First-principles data

rhombohedral In3AlSb4 (space group R3m), Cd-on-In substitution (Cd_In) (site 3 of 3), 8.33% Cd by r2SCAN => unit-cell edge length a 4.552 Å, unit-cell parameter c 44.92 Å, average distance from the dopant site to its 4 nearest neighbors 2.786 Å, lattice volume change on a per-atom basis -0.354 %
tetragonal Rh5Ge7 (space group I4mm) by r2SCAN => unit-cell edge length a 8.004 Å, unit-cell parameter c 6.067 Å
Heusler Pd2ZrAl (space group Fm-3m) by PBE+D3 => unit-cell edge length a 6.384 Å [experiment: a = 6.39 Å (L2_1, polycrystal, powder XRD Rietveld)]
NbCrN (space group P4/nmm), V substituting for Nb, 12.5% V by r2SCAN => unit-cell edge length a 2.990 Å, unit-cell parameter c 7.333 Å, average distance from the dopant site to its 5 nearest neighbors 2.132 Å, lattice volume change on a per-atom basis -1.590 %
trigonal AlSeCl (space group P3m1) by HSE06+D3 => unit-cell edge length a 3.782 Å, unit-cell parameter c 6.458 Å, density ρ 2.935 g cm⁻³, mean NN distance 2.197 Å, mean Se–neighbor distance (3 nearest neighbors) 2.430 Å [experiment: AlSeCl (monoclinic, P21/m): density = 2.43 g/cm³]
rhombohedral Ba2LaRuO6 (space group R-3), +1% uniaxial strain along [0001] by HSE06 => unit-cell edge length a 6.040 Å, unit-cell parameter c 14.78 Å, density ρ 6.513 g cm⁻³, mean NN distance 2.154 Å, shortest Ru–X distance (X in the first shell) 1.951 Å, longest Ru–X distance (X = first-shell neighbor) 1.951 Å
CuCl2, 2D sheet, -2.4% uniaxial strain in its plane, at right angles to a shortest lattice vector by r2SCAN => unit-cell edge length a 3.311 Å, lattice constant b 6.728 Å, mean NN distance 2.282 Å, height difference Δz between the highest and lowest atoms 2.736 Å, shortest Cl–X distance (X in the first shell) 2.282 Å, longest Cl–X distance (X = first-shell neighbor) 2.282 Å
PrAs (space group Fm-3m) by PBE => unit-cell edge length a 6.086 Å [experiment: a = 6.01 Å (NaCl type, 298 K)]
monoclinic YRu2CP (space group C2/c) by r2SCAN => unit-cell edge length a 3.779 Å, lattice constant b 10.97 Å, unit-cell parameter c 7.025 Å
hexagonal Sc2Al (space group P63/mmc) by optB86b-vdW => unit-cell edge length a 4.867 Å, unit-cell parameter c 6.111 Å [experiment: a = 4.888, c = 6.166 Å (Ni2In type, powder, X-ray diffraction)]
ZrIrCu (space group Cmcm), at 10 GPa by r2SCAN => unit-cell edge length a 4.129 Å, lattice constant b 9.018 Å, unit-cell parameter c 5.023 Å, density ρ 12.32 g cm⁻³, mean NN distance 2.590 Å, shortest Zr–X distance (X in the first shell) 2.683 Å
orthorhombic PrLuSe3 (space group Cmcm) by PBEsol => unit-cell edge length a 3.990 Å, lattice constant b 12.913 Å, unit-cell parameter c 9.862 Å [experiment: a = 4.005, b = 12.996, c = 9.865 Å (193 K, diffraction, on the paper's own axes)]